Calculated properties

We ran HSE06 with spin-orbit coupling on NaLuS2 (R-3m) (on the r2SCAN structure) and found that its calculated bandgap is 3.21 eV. When antiperovskite Mg₃PN is calculated with HSE06, the calculated bandgap is 2.50 eV. We ran rev-vdW-DF2 on Nb₄SiC₅ (R3m) (lattice parameters set to Ge₄SiC₅ values) and found that its calculated bandgap is 0.00 eV. When Na₂LiBiBr₆ (R3) is calculated with HSE06, the calculated bandgap is 4.28 eV. When Ba₂PoF₈ (Imm2) is calculated with HSE06, the calculated bandgap is 6.38 eV. We ran HSE06 on Fr2MoOCl5 (I4mm) and found that its calculated bandgap is 2.92 eV. When In3AlP3As (Amm2) is calculated with SCAN0, the calculated bandgap is 2.38 eV. Experimentally, Ga2Te2Se (defect zincblende, vacancies without long-range order, F-43m) has a band gap of 1.27 eV (optical transmission and reflectance). We ran HSE06 on Ga₂Te₂Se (Cc) and found that its calculated bandgap is 1.44 eV. When Ca₂La (Cm) is calculated with r2SCAN, the calculated bandgap is 0.00 eV. We ran r2SCAN+U on Li9Co7O16 (P-1) and found that its calculated bandgap is 1.10 eV. We ran HSE06 on Na₆Cu₉(PO₄)₈ (P1̄) and found that its calculated bandgap is 3.57 eV. When BaIn₄F₁₂ (Im3̄m) is calculated with HSE06, the calculated bandgap is 0.00 eV. When BaMn₂P₂ (I4/mmm) is calculated with PBEsol, the calculated bandgap is 0.00 eV. When BaAu6Al4 (P1) is calculated with r2SCAN, the calculated bandgap is 0.00 eV. When ZrVAu (P4/nmm) (P = 2.5 GPa) is calculated with HSEsol, the calculated bandgap is 0.00 eV. In the lab, CuAu3 (ordered L1_2, Pm-3m) shows a band gap of 0 eV (metallic, no gap). When CuAu3 (P4/mmm) is calculated with r2SCAN, the calculated bandgap is 0.00 eV. When Ac₂O₃ (actinium(III) oxide) (P3̄m1) (-1% equibiaxial strain in (0001)) is calculated with r2SCAN, the calculated bandgap is 4.09 eV. When C14H20CuF12N2O2 (P2/c) is calculated with GW (G₀W₀@r2SCAN), the calculated bandgap is 5.13 eV. We ran HSE06 on La₂AgAuGe₂ (P3m1) and found that its calculated bandgap is 0.00 eV. We ran HSE06 on LiAgAl₂Sn₂Se₈ (Imm2) and found that its calculated bandgap is 0.81 eV. When K₄Mg₃BeTe₄Cl₄ (P1) is calculated with r2SCAN, the calculated bandgap is 3.51 eV. We ran PBEsol on MoCoCu₂ (P4/mmm) (lattice parameters set to MoCoNi₂ values) and found that its calculated bandgap is 0.00 eV. When Co5O8 (C2) is calculated with HSE06, the calculated bandgap is 1.98 eV. We ran HSE06 on C3H5F5N2O2V2 (P21) and found that its calculated bandgap is 4.38 eV. When AgSe₂ (C2/m) is calculated with HSE06, the calculated bandgap is 0.00 eV. When ordered TiTa₀.₅Nb₀.₅Cu₄ (C2/m) (+2% equibiaxial strain in (010)) is calculated with LDA, the calculated bandgap is 0.00 eV. We ran HSE06 on KEuPd₂F₈ (I422) and found that its calculated bandgap is 1.82 eV. When MgRh₃O₆ (P2/m) is calculated with r2SCAN, the calculated bandgap is 0.00 eV. We ran HSE06 on SrTiIrGa (F-43m) and found that its calculated bandgap is 0.97 eV. When the (110) surface of Cs2NaTiCl6 (Fm-3m) (14.6 Å film) is calculated with r2SCAN, the calculated bandgap is 0.31 eV. We ran HISS on MoNbCN (P2₁/m) (lattice parameters set to TiNbCN values) and found that its calculated bandgap is 0.00 eV. When La₆MnZnN₂ (I4/mmm) (+1.2% equibiaxial strain in (110)) is calculated with PBEsol, the calculated bandgap is 0.00 eV.